Q: What does r²SCAN+rVV10 give for tetragonal Sn3In (space group I4/mmm) (remark: doubtful: it includes the strain energy of another functional's geometry)?
A: The formation enthalpy is 0.13 eV atom⁻¹.

Q: What does HSE06 hybrid DFT give for trigonal Zn2SrP2 (space group P-3m1)?
A: The computed E_g is 1.46 eV.
In the lab, it shows a band gap of 1.7 eV (powder, diffuse reflectance).